{"formula": "thortveitite (Sc2Si2O7)", "sg": "C2/m", "measured": "Young's modulus = 229 GPa (beta (type C), ceramic, 300 K, nanoindentation)", "xc": "hybrid DFT (HSE06)", "bulk modulus in HSE06 [GPa]": 174, "shear modulus in HSE06 [GPa]": 80, "Young's modulus in HSE06 [GPa]": 207}